First-principles data

Calculations on black P (Cmce, no. 64) with r2SCAN+rVV10 yield a real dielectric function ε1(633 nm) of 15 and an imaginary dielectric function ε2(633 nm) of 3.1.
With r2SCAN, we obtain for Mn₂₂SiC₆ (Fm3̄m, no. 225) an atomic volume of 11 Å^3/atom.
With PBEsol+D3(BJ), we obtain for a Cd_Si center in zinc-blende SiC (substituted fraction x = 1/27) (remark: doubtful: it includes the strain energy of another functional's geometry) an energy of substitution of 5.9 eV.
Calculations on cubic PtSn₂ (110)/zinc-blende aluminum antimonide (110) with r2SCAN+rVV10 (remark: this method failed a lab check: work of separation) yield an interfacial work of separation of 1.06 J/m^2.
With r2SCAN, we obtain for V3Rh5Pd (P63/mcm) a 3d-projected electron count per V site in the occupied bands of 3.7, a centre of gravity of the occupied V 3d states with respect to the Fermi energy of -2.54 eV, a 4d-projected electron count per Rh site in the occupied bands of 8.3, a centre of gravity of the occupied Rh 4d states with respect to the Fermi energy of -3.30 eV, a 4d-projected electron count per Pd site in the occupied bands of 9.2 and a centre of gravity of the occupied Pd 4d states with respect to the Fermi energy of -3.67 eV.
With r2SCAN, we obtain for GaSc₄SeS₂ (P2/m, no. 10) an atomic volume of 19 Å^3/atom.
With r2SCAN+rVV10, we obtain for Nb2Se (P4/nmm) a spectral reflectance R(λ) at 450 nm of 44 %, a spectral reflectance R(λ) at 550 nm of 49 %, a spectral reflectance R(λ) at 633 nm of 52 % and a spectral reflectance R(λ) at 650 nm of 53 %.
Calculations on the trigonal platinum disulfide (0001)/monoclinic vanadium pentoxide (001) interface with r2SCAN+rVV10 with HSE06 band edges yield a valence band offset (PtS₂ relative to V₂O₅) of 2.24 eV and a conduction band offset (PtS₂ relative to V₂O₅) of 0.608 eV.
With r2SCAN, we obtain for PbCdSn2Se4 (Pmmm) (+2.25% shear strain between [100] and [010]) an average nearest-neighbor distance ⟨dNN⟩ of 2.926 Å, a min. Sn–1NN distance of 2.944 Å and a maximum distance from Sn to its first-shell neighbors of 3.020 Å.
Calculations on ZnTiK₂Si₂(0 0 1) (P4̄m2, no. 115) with r2SCAN yield a surface energy σ of 0.1 J/m^2.
With r2SCAN, we obtain for Au₆La₂Ge₃ (P6̄2m, no. 189) an unscreened plasma energy of the conduction electrons of 3.41 eV, a smallest eigenvalue of the unscreened plasma frequency tensor of 2.83 eV, a lowest plasmon excitation energy of 11.67 eV, a localised surface plasmon Q factor (−ε1/ε2) for 633 nm light of 0.14, a fraction of incident sunlight absorbed by an opaque specimen of 42 % and a luminous transmittance of a 10 nm thick film of 30 %.
With r2SCAN, we obtain for Al₂Zn₉La₃ (Immm, no. 71) a spectral reflectance R(λ) at 450 nm of 65 %, a spectral reflectance R(λ) at 550 nm of 65 %, a spectral reflectance R(λ) at 633 nm of 62 % and a spectral reflectance R(λ) at 650 nm of 61 %.
With r2SCAN, we obtain for TlLi₂ (Cmcm, no. 63) a compression modulus of 28 GPa.
With r2SCAN, we obtain for AuPd₈Fe₂ (C2/m, no. 12) a single-crystal elastic constant C46 of 2.0 GPa.
Calculations on B on Be's site next to a vacancy of O in wurtzite BeO (P63mc) with HSE06 (remark: B_Be–v_O can rearrange into a lower defect) yield a metastable (3+/2+) defect level above the top of the valence band of 3.48 eV, a metastable (3+/2+) defect level below the bottom of the conduction band of 6.10 eV, a metastable (2+/+) defect level above the top of the valence band of 3.28 eV, a metastable (2+/+) defect level below the bottom of the conduction band of 6.29 eV, a metastable (+/0) defect level above the top of the valence band of 6.84 eV and a metastable (+/0) defect level below the bottom of the conduction band of 2.73 eV.
Calculations on Sr2Pt4Ge3Si (P-4m2) with r2SCAN yield a density of states at the Fermi energy including spin-orbit interaction of 0.42 per eV per atom.
Calculations on ZnBaO₂(0001) (P3₁21, no. 152) (top layer half a layer of Ba, then O, from the bulk band edges) with HSE06 yield a surface IP of 5.0 eV.
With r2SCAN+U, we obtain for NaCrZr2F11 (C2/m) a magnitude of CQ(Cr) of 41.9 MHz, a Cr NQR frequency ν_NQR (highest line) of 20.9 MHz, an EFG tensor eigenvalue Vzz for Zr of 7.29 ×10²¹ V/m², an asymmetry parameter η of the Zr EFG tensor of 0.07, a magnitude of CQ(Zr) of 31.0 MHz and a Zr NQR frequency ν_NQR (highest line) of 9.30 MHz.
Calculations on SnPb₇Te₈(3 1 1) (Fm3̄m, no. 225) (top layer half a layer of Pb, then half a layer of Te, PbSn (out of Pb₃Sn) and 4 Te, from the bulk band edges) with HSE06 yield a conduction band minimum below the vacuum level of 3.4 eV.
With r2SCAN, we obtain for Ga₂Ca₃O₆ (Pmc2₁, no. 26) a formation energy of -2.6 eV/atom.
Calculations on Ca6Mg2Sb2Te5 (R-3m) with r2SCAN+rVV10 yield a shear modulus μ of 28 GPa and a Young's modulus of 69 GPa.
Measurements on EuCd2P2 (P-3m1) find a = 4.325, c = 7.177 Å (trigonal CaAl2Si2-type, 298 K, XRD). Calculations on EuCd2P2 (P-3m1) with optB88-vdW yield a length of lattice vector a of 4.357 Å and a c of 7.056 Å.
Calculations on the (11-21) surface of La2Zn3Al6 (P-62m) with r2SCAN yield a surface energy σ of 1.2 J/m^2.
With r2SCAN, we obtain for Sc6TiSe8 (Fm-3m) a PDOS(EF) of scandium 3d orbitals per eV per atom of Sc of 0.63, a PDOS(EF) of titanium 3d orbitals per eV per atom of Ti of 1.52 and a PDOS(EF) of selenium 4p orbitals per eV per atom of Se of 0.051.